Computed values

Task: estimate the DFT (r2SCAN) result for the bismuth magnesium vanadium oxide BiMg2VO6 in Cmcm.
Answer: volume 13 Å³ per atom

Task: estimate the r²SCAN+U+rVV10 result for YCrF6 in C2/m.
Answer: hole mass within layers 10 m_e, hole density of states mass 17 m_e, effective density of valence states at 300 K 1.8e+21 per cm³, distance to the next valence band of its spin 0.00 eV and distance to the valence top of the other spin 2.01 eV

Task: estimate the DFT (r2SCAN) result for the rhodium palladium boride RhPdB in C2/m.
Answer: resistivity times mean free path along worst axis 12.6 ×10⁻¹⁶ Ω m²

Task: estimate the DFT (r2SCAN) result for Hf6ON2 in P-31m.
Answer: states at Fermi level with spin-orbit coupling 0.63 per eV per atom and cohesive energy with spin-orbit coupling 6.91 eV/atom

Task: estimate the DFT (r2SCAN) result for the strontium rhodium ruthenium oxide SrRhRuO6 in P312 (at a temperature of 300 K).
Answer: frequency below which heat is carried in 100 nm grains (50%) 78 cm-1 and frequency below which heat is carried in 100 nm grains (90%) 272 cm-1

Q: What does r²SCAN + spin-orbit coupling give for the silver bromide AgBr7 in P-1?
A: The valence spin splitting is 0.00 meV, the valence spin splitting coefficient α is 0.00 eV Å, the conduction spin splitting is 0.00 meV and the conduction spin splitting coefficient α is 0.00 eV Å.

Task: estimate the r²SCAN+rVV10 result for zirconium oxydifluoride (ZrOF2) in Pca21.
Answer: hole mass (along a) 1.8 m_e and hole mass (along c) 1.9 m_e

Q: What does r²SCAN+rVV10 give for Rh (111) on rhombohedral trifluoride-structured AlF3 (10−10) (remark: this method failed a lab check: a work of adhesion's change between two substrates)?
A: The work of separation is 0.260 J/m², the work of adhesion (at most twice the metal's surface energy) is 0.257 J/m² and the contact angle is 155 degrees.

Task: estimate the DFT (r2SCAN) result for HfZr2Ni3PdAs4 in Pm.
Answer: plasma frequency 1.04 eV, rms Fermi velocity 2.52 ×10⁵ m/s, resistivity times mean free path 122 ×10⁻¹⁶ Ω m², lowest plasma frequency 0.86 eV, highest plasma frequency 1.14 eV and resistivity times mean free path along best axis 96.5 ×10⁻¹⁶ Ω m²

Q: What does hybrid DFT (HSE06) give for the palladium indium fluoride PdInF6 in P-1?
A: The sizes of the largest moments within atomic spheres (Pd) is 0.64 μB.

Q: What does DFT (r2SCAN) give for La2Pd2Au in Cmmm?
A: The volume is 24 Å³ per atom.

Q: What does r²SCAN+rVV10 give for the rubidium palladium platinum sulfide Rb2PdPt2S4 in Fmmm?
A: The formation energy is -0.8 eV per atom.

Task: estimate the DFT-PBEsol result for ordered Zr0.5Ti0.5N in P3m1.
Answer: density of states within about 0.4 eV of the Fermi level 0.360 states/eV per atom

Task: estimate the r²SCAN+rVV10 result for AlAs (110)/Ta2O5 (100).
Answer: work of separation 0.71 J/m², shortest distance across 1.75 Å and interface dipole 0.26 eV

Task: estimate the r²SCAN+U result for the scandium chromium vanadium oxide ScCr2VO6 in R3 (at a temperature of 300 K).
Answer: lattice thermal conductivity (a) 19 W/(m K), lattice thermal conductivity (b) 19 W/(m K) and lattice thermal conductivity (c) 19 W/(m K)

Task: estimate the HSE06 + spin-orbit coupling result for the In0.0625Al0.9375N/In0.3125Al0.6875N interface on GaN(0001).
Answer: electron barrier from the first layer into the second -1.234 eV, computed first layer's gap 4.718 eV and computed second layer's gap 2.908 eV

Q: What does DFT (r2SCAN) give for the niobium phosphide Nb3P in P42/n?
A: The volume is 16 Å³ per atom.

Q: What does r²SCAN+rVV10 shifted to the HSE06 gap give for C16H28N2O5S in P1?
A: The refractive index at 589 nm (at 44° from a) is 1.59, the refractive index at 589 nm (at 29° from c) is 1.61 and the refractive index at 589 nm (at 56° from a) is 1.64.

Q: What does DFT (r2SCAN) give for Nb3WMn4 in Pmmm?
A: The states at the Fermi level is 0.38 per eV per atom.

Task: estimate the DFT (r2SCAN) result for intermetallic LaRu3Ga2 in P6/mmm.
Answer: mean spins with what they induce (Ru) 0.78 μB

Q: What does DFT (r2SCAN) give for Y3GaO6 in Cmc21?
A: The isochoric specific heat at 298 K is 0.454 J/(g K).

Measurements on YbMg2Bi2 (P-3m1) find a thermal conductivity of 2.62 W/(m K) (polycrystal, 295 K, less the electrons' part, measured total less Wiedemann-Franz electronic part).
Task: estimate the Boltzmann equation in r²SCAN+rVV10 result for intermetallic YbMg2Bi2 in P-3m1 (remark: without scattering by electrons).
Answer: ratio of the best direction's lattice thermal conductivity to the worst's at 300 K by the Boltzmann equation in r2SCAN 1.35, lattice thermal conductivity in its worst direction at 300 K by the Boltzmann equation in r2SCAN 3.86 W/(m K) and mean lattice thermal conductivity at 300 K by the Boltzmann equation in r2SCAN 4.32 W/(m K)

Task: estimate the r²SCAN+rVV10 result for NbGa31Sb8As24 in R3m.
Answer: formation energy -0.3 eV per atom

Q: What does optB86b-vdW give for Li2ZnSi in P-3m1?
A: The density of states within about 0.4 eV of the Fermi level is 0.081 states/eV per atom.